the lithium beryllium hydride Li3BeH5 in Fm-3m, cubic was studied in r2SCAN, harmonic, where its lowest zone-center optical phonon frequency from r2SCAN (imaginary modes shown as negative) equals -53 cm⁻¹, its highest Γ-point phonon frequency without LO-TO splitting (r2SCAN) equals 1818 cm⁻¹, its minimum r2SCAN phonon frequency at cell-doubling zone-boundary points (negative if imaginary) equals 112 cm⁻¹, its softest unstable phonon frequency calculated with the r2SCAN functional (negative, or 0 if there is none) equals -53 cm⁻¹ and its maximum phonon energy ħω_max (r²SCAN) equals 1870 cm⁻¹.

Within r2SCAN, harmonic, intermetallic YPb in Cmcm, orthorhombic is found to have a lowest zone-center optical phonon frequency from r2SCAN (imaginary modes shown as negative) of 43 cm⁻¹, a highest Γ-point phonon frequency without LO-TO splitting (r2SCAN) of 153 cm⁻¹, a minimum r2SCAN phonon frequency at cell-doubling zone-boundary points (negative if imaginary) of 24 cm⁻¹, a softest unstable phonon frequency calculated with the r2SCAN functional (negative, or 0 if there is none) of 0 cm⁻¹, a maximum phonon energy ħω_max (r²SCAN) of 160 cm⁻¹ and an average phonon frequency (r2SCAN) of 101 cm⁻¹.

Within r2SCAN+rVV10, harmonic, Th(BH4)4 in I422 is found to have a lowest zone-center optical phonon frequency from r2SCAN (imaginary modes shown as negative) of -86 cm⁻¹, a highest Γ-point phonon frequency without LO-TO splitting (r2SCAN) of 2444 cm⁻¹, a minimum r2SCAN phonon frequency at cell-doubling zone-boundary points (negative if imaginary) of 60 cm⁻¹, a softest unstable phonon frequency calculated with the r2SCAN functional (negative, or 0 if there is none) of -86 cm⁻¹ and a maximum phonon energy ħω_max (r²SCAN) of 2473 cm⁻¹.

NaCs2SbF6 in Fm-3m, cubic was studied in r2SCAN, harmonic, where its lowest zone-center optical phonon frequency from r2SCAN (imaginary modes shown as negative) equals 69 cm⁻¹, its highest Γ-point phonon frequency without LO-TO splitting (r2SCAN) equals 443 cm⁻¹, its minimum r2SCAN phonon frequency at cell-doubling zone-boundary points (negative if imaginary) equals -83 cm⁻¹, its softest unstable phonon frequency calculated with the r2SCAN functional (negative, or 0 if there is none) equals -83 cm⁻¹ and its maximum phonon energy ħω_max (r²SCAN) equals 443 cm⁻¹.

Within r2SCAN+rVV10, harmonic, Ta2BSe2 in P-3m1 is found to have a lowest zone-center optical phonon frequency from r2SCAN (imaginary modes shown as negative) of 98 cm⁻¹, a highest Γ-point phonon frequency without LO-TO splitting (r2SCAN) of 639 cm⁻¹, a minimum r2SCAN phonon frequency at cell-doubling zone-boundary points (negative if imaginary) of 14 cm⁻¹, a softest unstable phonon frequency calculated with the r2SCAN functional (negative, or 0 if there is none) of 0 cm⁻¹, a maximum phonon energy ħω_max (r²SCAN) of 656 cm⁻¹ and an average phonon frequency (r2SCAN) of 256 cm⁻¹.

Rb2FrGeF7 in P4/mbm, tetragonal (element: Rb) was studied in r2SCAN, harmonic, where its lowest zone-center optical phonon frequency from r2SCAN (imaginary modes shown as negative) equals 41 cm⁻¹, its highest Γ-point phonon frequency without LO-TO splitting (r2SCAN) equals 615 cm⁻¹, its minimum r2SCAN phonon frequency at cell-doubling zone-boundary points (negative if imaginary) equals 22 cm⁻¹, its softest unstable phonon frequency calculated with the r2SCAN functional (negative, or 0 if there is none) equals 0 cm⁻¹, its maximum phonon energy ħω_max (r²SCAN) equals 631 cm⁻¹ and its average phonon frequency (r2SCAN) equals 227 cm⁻¹.

Within r2SCAN+rVV10, harmonic, the lead fluoride PbF3 in R-3, rhombohedral is found to have a lowest zone-center optical phonon frequency from r2SCAN (imaginary modes shown as negative) of -28 cm⁻¹, a highest Γ-point phonon frequency without LO-TO splitting (r2SCAN) of 516 cm⁻¹, a minimum r2SCAN phonon frequency at cell-doubling zone-boundary points (negative if imaginary) of -19 cm⁻¹, a softest unstable phonon frequency calculated with the r2SCAN functional (negative, or 0 if there is none) of -28 cm⁻¹ and a maximum phonon energy ħω_max (r²SCAN) of 527 cm⁻¹.

Within r2SCAN+rVV10, harmonic, Fr2TeI4Br2 in I4/mmm, tetragonal is found to have a lowest zone-center optical phonon frequency from r2SCAN (imaginary modes shown as negative) of 13 cm⁻¹, a highest Γ-point phonon frequency without LO-TO splitting (r2SCAN) of 180 cm⁻¹, a minimum r2SCAN phonon frequency at cell-doubling zone-boundary points (negative if imaginary) of 18 cm⁻¹, a softest unstable phonon frequency calculated with the r2SCAN functional (negative, or 0 if there is none) of 0 cm⁻¹, a maximum phonon energy ħω_max (r²SCAN) of 204 cm⁻¹ and an average phonon frequency (r2SCAN) of 70 cm⁻¹.

Within r2SCAN, harmonic, the magnesium titanium nitride MgTiN2 in R-3m, rhombohedral is found to have a lowest zone-center optical phonon frequency from r2SCAN (imaginary modes shown as negative) of -49 cm⁻¹, a highest Γ-point phonon frequency without LO-TO splitting (r2SCAN) of 697 cm⁻¹, a minimum r2SCAN phonon frequency at cell-doubling zone-boundary points (negative if imaginary) of -99 cm⁻¹, a softest unstable phonon frequency calculated with the r2SCAN functional (negative, or 0 if there is none) of -99 cm⁻¹ and a maximum phonon energy ħω_max (r²SCAN) of 722 cm⁻¹.

Within r2SCAN, harmonic, MgAgSb in F-43m (element: Ag, at: X) is found to have a lowest zone-center optical phonon frequency from r2SCAN (imaginary modes shown as negative) of 86 cm⁻¹, a highest Γ-point phonon frequency without LO-TO splitting (r2SCAN) of 204 cm⁻¹, a minimum r2SCAN phonon frequency at cell-doubling zone-boundary points (negative if imaginary) of -6 cm⁻¹, a maximum phonon energy ħω_max (r²SCAN) of 235 cm⁻¹ and a minimum X-point phonon frequency calculated with r²SCAN (negative values denote imaginary modes) of -6 cm⁻¹.

Within harmonic phonons (r2SCAN, with PBEsol+U's Born charges), HoMnO3 in Pnma (element: O) is found to have a lowest zone-center optical phonon frequency from r2SCAN (imaginary modes shown as negative) of 80 cm⁻¹, a highest Γ-point phonon frequency without LO-TO splitting (r2SCAN) of 640 cm⁻¹, a minimum r2SCAN phonon frequency at cell-doubling zone-boundary points (negative if imaginary) of 70 cm⁻¹, a softest unstable phonon frequency calculated with the r2SCAN functional (negative, or 0 if there is none) of 0 cm⁻¹, a maximum phonon energy ħω_max (r²SCAN) of 684 cm⁻¹ and an average phonon frequency (r2SCAN) of 335 cm⁻¹. Experiment gives it a highest zone-centre phonon of 615 cm⁻¹ (powder, polarized micro-Raman at room temperature).

layered antiperovskite Li7O2Br3 in I4/mmm was studied in r2SCAN, harmonic, where its lowest zone-center optical phonon frequency from r2SCAN (imaginary modes shown as negative) equals 76 cm⁻¹, its highest Γ-point phonon frequency without LO-TO splitting (r2SCAN) equals 597 cm⁻¹, its minimum r2SCAN phonon frequency at cell-doubling zone-boundary points (negative if imaginary) equals 39 cm⁻¹, its softest unstable phonon frequency calculated with the r2SCAN functional (negative, or 0 if there is none) equals 0 cm⁻¹, its maximum phonon energy ħω_max (r²SCAN) equals 615 cm⁻¹ and its average phonon frequency (r2SCAN) equals 275 cm⁻¹.